{"formula": "Ba₂CdSe₂F₂", "sg": "P4̄m2, no. 115", "xc": "HSE06 hybrid DFT", "theoretical energy band gap [eV]": 2.90}
{"formula": "WRuCo intermetallic", "sg": "P6₃/mmc, no. 194", "xc": "HSE06 hybrid DFT", "theoretical energy band gap [eV]": 0.00}
{"formula": "PbMgF4", "sg": "Cmcm", "case": "on the lattice of BaMgF4", "xc": "HSE06 hybrid DFT", "theoretical energy band gap [eV]": 6.64}
{"formula": "wolframite-type magnesium wolframate", "case": "on the r2SCAN structure", "xc": "DD-r²SCANH with spin-orbit coupling", "theoretical energy band gap [eV]": 5.86, "measured": "optical gap 4.17 eV (at an unstated temperature, by ultraviolet–visible spectroscopy, on a sample made by solid-state reaction)"}